Simulation summary

* TiCo8 (I4/mmm, no. 139): r2SCAN shear modulus 86 GPa, Young's modulus 225 GPa
* Sc6WO12 (R-3, no. 148): r2SCAN % change in a per 1% change in cell volume 0.35, per cent change in c-axis length for a unit-cell volume change of 1 per cent 0.30
* MgNiIr (Imma): r2SCAN ħω_p (intraband, unscreened) 4.26 eV, lowest unscreened intraband plasma energy over electric-field directions 3.63 eV, lowest volume plasmon energy E_p 17.02 eV, plasmonic quality factor −ε_1/ε_2 at 633 nm 0.50, total solar absorptance of an opaque surface 32 %, daylight transmittance of a 10 nm film 20 %
* scandium oxyorthosilicate (I41/amd, no. 141): r2SCAN lowest zone-centre optic mode frequency (negative when imaginary) 113.2 1/cm, direction-averaged lattice contribution to the thermal conductivity at room temperature 10.32 W m-1 K-1, κ_L perpendicular to c at room temperature 12.55 W m-1 K-1, lattice thermal conductivity κ_L along c at room temperature 5.865 W m-1 K-1, isotopically pure lattice thermal conductivity κ_pure at room temperature, averaged over x, y and z 10.33 W m-1 K-1; vs experiment: Sc2SiO5 (C2/c): thermal conductivity 2.41 W/(m K) (polycrystal, 295 K, hot disk); Sc2SiO5 (monoclinic C2/c): thermal conductivity 7.5 W/(m K) (single crystal, 303 K, undoped)
* MgNi5 (P-62m, no. 189): WC magnetization M 0.32 μB per atom
* Sc3CrO6 (R-3), at 300 K: r2SCAN+U κ_lat (a axis) 19 W m-1 K-1, lattice thermal conductivity κ_l in the b direction 19 W m-1 K-1, lattice thermal conductivity along the c axis 18 W m-1 K-1
* Be2Br3Cl (P1): LDA calculated band gap 5.12 eV
* Cs2HgCl2F2 (I4/mmm, no. 139): r2SCAN+rVV10 ΔH_f -2.13 eV per atom
* Mn2TiAl (P4/mmm, no. 123): r2SCAN V_zz(Mn) -1.16 ×10²¹ V/m², manganese electric field gradient (EFG) asymmetry parameter 0.00, Mn NQCC (absolute value) 9.24 MHz, position of the highest-frequency peak in the manganese NQR spectrum 2.77 MHz, V_zz(Ti) 3.22 ×10²¹ V/m², titanium electric field gradient (EFG) asymmetry parameter 0.00
* In12Ga6Bi (P-1): r2SCAN average Bader volume per In atom 26.2 Å³, average Bader volume per Ga atom 21.8 Å³, average Bader volume per Bi atom 34.2 Å³
* Hf5Mn4Ir (P4/mmm, no. 123): r2SCAN worst-axis ρ_0λ 89.9 ×10⁻¹⁶ Ω m²
* Ca2Al2SiO7 (P-421m): r2SCAN E_hull 23 meV atom⁻¹, cohesion energy 6.29 eV per atom, mass density 3.07 g/cm³; vs experiment: density 3.0387 g/cm³ (melilite, 298 K, X-ray density)
* ZrPt2S2Te4 (P3m1, no. 156), phosphorus atom occupying a sulfur lattice site (site 2 of 2), 1 out of 8: PET-OMat-S (machine-learned potential) (remark: doubtful: it includes the strain energy of another functional's geometry) substitution energy 0.09 eV
* La2InSb (Cmcm, no. 63): r2SCAN+rVV10 ħω_p 1.96 eV, RMS Fermi velocity 3.46 ×10⁵ m/s, resistivity–mean free path product (ρλ) 46.6 ×10⁻¹⁶ Ω m², ħω_p,min 0.70 eV, ω_p,max 2.37 eV, electrical resistivity times electron mean free path (ρ·λ) for transport along the best axis 32.5 ×10⁻¹⁶ Ω m²
* Mg8Sn2Si (C2/m, no. 12): r2SCAN colour parameter L* 82, redness (a*) 0.00, color parameter b* -6, C* value in CIELAB color space 6
* tetragonal Pt2Si(112)/tetragonal SrHCl(001) interface: r2SCAN+rVV10 with HSE06 band edges (remark: this method failed a lab check: a barrier's change between two metals on one substrate) electron Schottky barrier 3.10 eV, hole Schottky barrier 1.95 eV
* Ba2BiSbS5 (Cmc21, no. 36): HSE06+SOC σ_a/τ (undoped, 300 K) 0.032 ×10¹⁸ per Ω m s, σ_a/τ (undoped, 600 K) 0.62 ×10¹⁸ per Ω m s, σ_a/τ (undoped, 900 K) 2.1 ×10¹⁸ per Ω m s, b-axis electrical conductivity per relaxation time σ/τ of the undoped material at room temperature 0.024 ×10¹⁸ per Ω m s, b-axis electrical conductivity per relaxation time σ/τ of the undoped material at 600 K 0.42 ×10¹⁸ per Ω m s, b-axis electrical conductivity per relaxation time σ/τ of the undoped material at 900 K 1.2 ×10¹⁸ per Ω m s
* GdLuAs2 (R-3m, no. 166): r2SCAN ΔH_f -1.72 eV per atom
* HfZrSn2S8 (C2/m), +1.2% biaxial strain in the (001) plane: r2SCAN cell volume per atom 24.1 Å³/atom
* AlB3P2As2 (P3m1, no. 156), neutral arsenic vacancy (4-fold site), relative to the pure elements, supercell of 32 atoms: PBEsol defect formation enthalpy ΔH_f -0.28 eV
* Sr2P2S6 (P21/c, no. 14), hydrogen interstitial defect: r2SCAN with HSE06 band edges (+1/−1) thermodynamic transition level above the valence band edge 2.34 eV, (+1/−1) thermodynamic transition level below the conduction band edge 1.93 eV
* LaRuC2 (Amm2, no. 38): r2SCAN absorption cross section per unit volume of a small sphere in water from 400 to 700 nm 15 μm²/μm³, absorption cross section per unit volume of a small sphere in water from 700 to 1350 nm 4.7 μm²/μm³
* hexagonal TaB2(10-12) on cubic CaO(100): r2SCAN+rVV10 shortest distance across the interface 2.11 Å, interfacial dipole energy 3.11 eV
* C16H18O2 (Fdd2): r2SCAN+rVV10 ΔH_f -0.14 eV per atom
* (100)-oriented Nb4CoP surface (P4/mcc, no. 124), terminated by P over Nb: r2SCAN electron work function 4.53 eV
* anti-K2NiF4-type Ba4Bi2O, CB electrons: r2SCAN+SOC (remark: The undoped crystal's own electrons and holes change the coefficient by 10 μV/K or more up to 10¹⁸ per cm³ at 600 K and up to 10¹⁹ at 900 K, and the second set's often at heavier doping and lower temperature too. Those values hang on the gap, and on giving electrons and holes the same relaxation time. r2SCAN usually makes a gap too narrow. HSE06 gives these bands a gap of 0.48 eV) peak τ-scaled power factor σS²/τ at room temperature 4.6 ×10¹⁰ W/(m K² s)
* terbium oxysulfide (P-3m1, no. 164), CB electrons: r2SCAN+SOC thermopower S with 1e+18 carriers/cm³ at 900 K -647 uV/K, thermopower S with 1e+19 carriers/cm³ at 900 K -450 uV/K, thermopower S with 1e+20 carriers/cm³ at 900 K -257 uV/K, thermopower S with 1e+21 carriers/cm³ at 900 K -106 uV/K
* TiNi2Ga2 (Pmmn, no. 59): r2SCAN Ti–Ni nearest-neighbor distance 2.41 Å, Ni–Ga nearest-neighbor distance 2.44 Å
* CdHgS2 (R3m): PET-OMat-S (machine-learned potential) cell volume per atom 26.6 Å³/atom
* TaPt6Zn (P4/mmm, no. 123): r2SCAN tantalum electric field gradient (EFG) asymmetry parameter 0.00, V_zz(Zn) 1.07 ×10²¹ V/m², zinc electric field gradient (EFG) asymmetry parameter 0.00
* TlSbH2F8 (C2/m, no. 12): r2SCAN+rVV10 V_zz(Tl) -6.91 ×10²¹ V/m², thallium electric field gradient (EFG) asymmetry parameter 0.99, V_zz(Sb) -2.88 ×10²¹ V/m², antimony electric field gradient (EFG) asymmetry parameter 0.28, Sb NQCC (absolute value) 37.8 MHz, position of the highest-frequency peak in the antimony NQR spectrum 11.2 MHz
* Na5Al3F14 (P4/mnc): r2SCAN+D3 ΔH_f -3.54 eV per atom; vs experiment: formation enthalpy -7581.4 kJ/mol, or -3.5716 eV/atom (chiolite, single crystal, 298.15 K, solid-electrolyte emf)